Compound  Symmetry  Case  Theory  Remark  Result  expt.
GeF2  P212121  Bi substituting for Ge, 1 in 8  HSE06 hybrid DFT  -  calculated widest gap in the density of states around EF 1.987 eV; calculated gap between the highest occupied and lowest unoccupied levels 1.880 eV; net μ_spin per cell 1 μB; maximum local spin moment 0.486 μB  -
beta-cristobalite SiO2  I-42d, #122  -  DFT-LDA  -  calculated widest gap in the density of states around EF 5.661 eV; calculated gap between the highest occupied and lowest unoccupied levels 5.661 eV  SiO2 (amorphous): band gap 8.9 eV (approximate)
monoclinic MgCdHgS3  Cm, #8  Hg-site In (InHg) (site 2 of 2), substituted fraction x = 1/4  TASK  -  calculated widest gap in the density of states around EF 2.185 eV; calculated gap between the highest occupied and lowest unoccupied levels 0.000 eV  -
rhombohedral PbSnO3  R-3, #148  -  DFT-LDA  -  calculated widest gap in the density of states around EF 3.133 eV; calculated gap between the highest occupied and lowest unoccupied levels 3.133 eV  PbSnO3 (Fd-3m): band gap 2.8 eV (powder, UV-vis diffuse reflectance)
monoclinic SrCuTaS4  P2_1/m, #11  Cu-site Pd (PdCu), substituted fraction x = 1/4  TASK  doubtful  calculated widest gap in the density of states around EF 1.919 eV  -
hexagonal InGaO3  -  In-site Te (TeIn), substituted fraction x = 1/6  DFT (PBEsol)  -  calculated widest gap in the density of states around EF 1.319 eV; calculated gap between the highest occupied and lowest unoccupied levels 0.000 eV  undoped InGaO3 (β-Ga2O3 type, C2/m): band gap 3.3 eV (approximate)
Ba2ZrPdO6  Fm-3m  -  HSE06 hybrid DFT  -  calculated widest gap in the density of states around EF 2.784 eV; calculated gap between the highest occupied and lowest unoccupied levels 2.784 eV  -
monoclinic ordered Cd0.4Zn0.6S0.6Se0.4  Cm, #8  -  HSE06 hybrid DFT  -  calculated widest gap in the density of states around EF 1.713 eV; calculated gap between the highest occupied and lowest unoccupied levels 1.713 eV  -
monoclinic HfSnS4  C2/m, #12  -  DD-r²SCANH+SOC  -  calculated widest gap in the density of states around EF 1.234 eV; calculated gap between the highest occupied and lowest unoccupied levels 1.234 eV  -
Cs2HgI4  P21  neutral Cs interstitial, 28-atom cell  DFT (PBEsol)  doubtful: the moment doesn't fit the electron count, so bands are partly filled on this k-mesh  calculated widest gap in the density of states around EF 1.411 eV; calculated gap between the highest occupied and lowest unoccupied levels 0.000 eV  -
monoclinic ordered GaTe0.125Se0.375S0.5  Pm, #6  neutral Te-on-Se antisite (TeSe) (site 2 of 3), 32 atoms/cell  HSE06+D3(BJ)  -  calculated widest gap in the density of states around EF 1.837 eV; calculated gap between the highest occupied and lowest unoccupied levels 1.837 eV  -
CsRb3Cd2Sn2  Pm  neutral Cs-on-Rb antisite (site 1 of 3), 32-atom cell  HSE06 hybrid DFT  -  calculated widest gap in the density of states around EF 0.605 eV; calculated gap between the highest occupied and lowest unoccupied levels 0.605 eV  -
rhombohedral KIBr2  R-3m, #166  Br-site Se (SeBr), substituted fraction x = 1/14  HSE06 hybrid DFT  -  calculated widest gap in the density of states around EF 1.464 eV; calculated gap between the highest occupied and lowest unoccupied levels 1.112 eV; net μ_spin per cell 1 μB; maximum local spin moment 0.419 μB  -
GaAl5P3As3  Pm  neutral Al vacancy (site 2 of 5), 24-atom cell  HSE06 hybrid DFT  -  calculated widest gap in the density of states around EF 1.242 eV; calculated gap between the highest occupied and lowest unoccupied levels 0.000 eV  -
orthorhombic ordered CsCl0.75Br0.25  Cmmm, #65  Cl-site Se (SeCl) (site 2 of 2), substituted fraction x = 1/12  HSE06 hybrid DFT  -  calculated widest gap in the density of states around EF 2.689 eV; calculated gap between the highest occupied and lowest unoccupied levels 1.641 eV; net μ_spin per cell 1 μB; maximum local spin moment 0.875 μB  -
GdSF  P4/nmm  -  PBEsol+SOC  -  calculated widest gap in the density of states around EF 0.824 eV; calculated gap between the highest occupied and lowest unoccupied levels 0.824 eV  band gap 2.53 eV (optical absorption edge)
MgSnAt4  -  sheet  HISS  -  calculated widest gap in the density of states around EF 2.532 eV; calculated gap between the highest occupied and lowest unoccupied levels 2.532 eV  -
kesterite-type Cu2ZnGeS4  -  Zn-site Au (AuZn), substituted fraction x = 1/4  rev-vdW-DF2  -  calculated widest gap in the density of states around EF 0.433 eV; calculated gap between the highest occupied and lowest unoccupied levels 0.000 eV  undoped Cu2ZnGeS4 (I-4): band gap 2.25 eV (single crystal, spectroscopic ellipsometry at room temperature)
NdTlMo2O8  P4/nnc  -  HSE06 hybrid DFT  doubtful  calculated widest gap in the density of states around EF 4.575 eV  -
stannite Cu2HgGeS4  I-42m, #121  Cu-site Ga (GaCu), substituted fraction x = 1/10  HSE06 hybrid DFT  -  calculated widest gap in the density of states around EF 0.830 eV; calculated gap between the highest occupied and lowest unoccupied levels 0.000 eV  undoped Cu2HgGeS4 (high-temperature orthorhombic, Pmn21): band gap 1.6 eV
hexagonal LiNbO2  P6_3/mmc, #194  -  HSE06 hybrid DFT  -  calculated widest gap in the density of states around EF 2.421 eV; calculated gap between the highest occupied and lowest unoccupied levels 2.421 eV  -
tetragonal BeZnSi2As4  I-4, #82  Zn-site Hg (HgZn), substituted fraction x = 1/4  mBJ  -  calculated widest gap in the density of states around EF 1.622 eV; calculated gap between the highest occupied and lowest unoccupied levels 1.622 eV  -
tetragonal ordered Cd0.5Hg0.25Zn0.25Te  P-42m, #111  -  HSE06 hybrid DFT  -  calculated widest gap in the density of states around EF 1.221 eV; calculated gap between the highest occupied and lowest unoccupied levels 1.221 eV  -
rhombohedral ordered Cd0.25Zn0.75Se0.25Te0.75  R3m, #160  Cd-site In (InCd), substituted fraction x = 1/4  DFT (PBEsol)  -  calculated widest gap in the density of states around EF 0.442 eV; calculated gap between the highest occupied and lowest unoccupied levels 0.000 eV  -
ordered PtS0.75Se1.25  -  Pt-site Bi (BiPt) (site 4 of 4) in a sheet, dopant: Bi, 12.5%  r2SCAN meta-GGA  doubtful  calculated widest gap in the density of states around EF 0.430 eV  -
monoclinic CsSiP2O7F  P2_1, #4  Si-site Ga (GaSi), substituted fraction x = 1/4  r2SCAN meta-GGA  -  calculated widest gap in the density of states around EF 6.021 eV; calculated gap between the highest occupied and lowest unoccupied levels 0.000 eV  -
monoclinic ordered Cd0.6Zn0.4Se0.4Te0.6  Cm, #8  Cd-site Hg (HgCd) (next to 4 Se), substituted fraction x = 1/9  HSE06 hybrid DFT  -  calculated widest gap in the density of states around EF 1.081 eV; calculated gap between the highest occupied and lowest unoccupied levels 1.081 eV  -
2H-CuAlO2  P63/mmc, hexagonal  boron-for-copper substitution, 1 out of 8  r²SCAN0  -  calculated widest gap in the density of states around EF 2.904 eV; calculated gap between the highest occupied and lowest unoccupied levels 2.904 eV  -
hexagonal InGaAlN3  P6_3mc, #186  In-site Ti (TiIn), substituted fraction x = 1/8  DFT (PBEsol)  -  calculated widest gap in the density of states around EF 0.784 eV; calculated gap between the highest occupied and lowest unoccupied levels 0.000 eV  -